Task: estimate the DFT-PBEsol result for Br2 H4 Mg1 O2 (C2/m).
Answer: lowest optical phonon at the zone centre (negative if imaginary) 44.89 cm⁻¹, mean electronic relative permittivity 2.710 and long-wavelength refractive index (mean over directions) 1.646

Task: estimate the r²SCAN+rVV10 result for cubic Rh(110) deposited on orthorhombic BeSiN2(010).
Answer: shortest distance across 2.04 Å and interface dipole -0.50 eV

Task: estimate the r²SCAN+rVV10 result for triclinic H3BO3.
Answer: formation energy -1.6 eV per atom
Experiment gives it a formation enthalpy of -1094.8 kJ/mol (triclinic, 298 K).

Task: estimate the DFT (r2SCAN) result for Hf3Si2 on c-BN(001).
Answer: interface energy 3.12 J/m²

Q: What does r²SCAN+rVV10 give for Ba6RhO2 (C2/m)?
A: The elastic constant (C11) is 18.6 GPa, the elastic constant (C12) is 3.9 GPa, the elastic constant (C13) is 8.2 GPa, the elastic constant (C22) is 29.5 GPa, the elastic constant (C23) is 7.1 GPa and the elastic constant (C33) is 25.9 GPa.

Q: What does DFT (r2SCAN) give for Sb1 Sc4 Te3 (I4/mmm)?
A: The net magnetic moment is 0.0 μB per atom.

Q: What does DFT (r2SCAN) give for YGaAl (Pnma)?
A: The elastic constant (C44) is 68.4 GPa, the elastic constant (C55) is 63.0 GPa and the elastic constant (C66) is 69.5 GPa.

Q: What does r²SCAN+U give for Cu1 Mn1 O3 (P-1) (calculated at 300 K)?
A: The frequency below which heat is carried in 100 nm grains (50%) is 111 cm-1 and the frequency below which heat is carried in 100 nm grains (90%) is 275 cm-1.

Task: estimate the HSE03 result for Zr2SiGe (Pmn21).
Answer: density of states within about 0.4 eV of the Fermi level 0.247 states/eV per atom and energy of mixing from ZrSi and ZrGe in the Pnma structure 8.488 meV/atom

Q: What does r²SCAN+rVV10 shifted to the HSE06 gap give for H1 Se2 V1 (R3m)?
A: The calculated onset above band gap is 0.96 eV, the onset of direct absorption at 10 per μm is 2.46 eV, the direct absorption at 589 nm is 0.00 per μm and the efficiency of an ideal solar cell 0.5 μm thick by direct absorption is 7.8 %.

Task: estimate the DFT (r2SCAN) result for LiInP2O7 (P21).
Answer: vibrational free energy (50 K) 92 meV/atom, vibrational free energy (100 K) 91 meV/atom, vibrational free energy (200 K) 84 meV/atom, vibrational free energy (298 K) 70 meV/atom, vibrational free energy (600 K) -3 meV/atom and vibrational free energy (1000 K) -150 meV/atom

Task: estimate the r²SCAN shifted to the HSE06 gap result for NaPuO2 (C2/c).
Answer: refractive index at 589 nm (at 21° from a) 2.39, refractive index at 589 nm (at 20° from b) 2.82 and refractive index at 589 nm (at 57° from c) 3.22

Q: What does Stillinger-Weber (force field) give for Hg1 Se2 Zn1 (Pmc21) (remark: without LO-TO splitting)?
A: The highest zone-center phonon frequency is 313 cm⁻¹.

Q: What does DFT-PBEsol give for Ge5Se4Te (Immm)?
A: The density is 5.992 g/cm³, the mean distance to the nearest neighbour is 2.787 Å, the lattice constant a is 3.982 Å, the lattice constant b is 5.646 Å, the lattice constant c is 19.89 Å and the mean distance from the Ge site to its 6 nearest neighbours is 2.818 Å.

Task: estimate the WC result for the (010) Hf1 N2 Ti1 surface (Pmmn) (4.4-Å-thick slab).
Answer: density of states within about 0.2 eV of the Fermi level 0.458 states/eV per atom

Q: What does DFT-PBEsol give for As4 Cu1 Zr2 (P-4m2)?
A: The volume is 18 Å³ per atom.

Task: estimate the revPBE result for olivine Tm2ZnS4 (remark: 4f levels left out).
Answer: calculated band gap 2.5 eV
In experiments on Tm2ZnS4 (Pnma), the band gap is 3.6 eV (olivine type).

Task: estimate the mBEEF result for Mg1 Ni4 Y1 (F-43m).
Answer: calculated band gap 0.0 eV

Task: estimate the DFT (r2SCAN) result for Ga1 Ru3 (Fm-3m).
Answer: lowest optical phonon at the zone centre (negative if imaginary) 163.9 cm⁻¹

Q: What does DFT (r2SCAN) give for Ag2 Nb4 O11 (R-3c)?
A: The electrons per atom (filled shells, Ag 4d) is 9.9, the band centre from the valence band top (filled shells, Ag 4d) is -1.13 eV, the electrons per atom (filled shells, Nb 4d) is 2.5, the band centre from the valence band top (filled shells, Nb 4d) is -4.35 eV, the electrons per atom (filled shells, O 2p) is 4.9 and the band centre from the valence band top (filled shells, O 2p) is -2.94 eV.

Q: What does DFT (r2SCAN) give for Ge1 Se2 Y3 (Immm)?
A: The density is 5.59 g/cm³, the energy above competing phases is -8 meV/atom, the cohesive energy is 5.37 eV/atom and the states at Fermi level is 0.27 per eV per atom.

Q: What does HSEsol give for NaCl-type YbAs?
A: The calculated band gap is 0.0 eV.
As measured, YbAs (Fm-3m) has a band gap of 0 eV (a metal, no gap).

Task: estimate the DFT-PBEsol result for CuPt-ordered GaAlAs2.
Answer: formation energy -0.4 eV per atom

Task: estimate the DFT (r2SCAN) result for Cu1 Mo1 Pd2 (P4/mmm).
Answer: field gradient Vzz (Mo) 0.15 ×10²¹ V/m², field gradient's asymmetry (Mo) 0.00, quadrupole coupling size (Mo) 0.079 MHz, highest NQR line (Mo) 0.024 MHz, field gradient Vzz (Pd) 0.72 ×10²¹ V/m² and field gradient's asymmetry (Pd) 0.00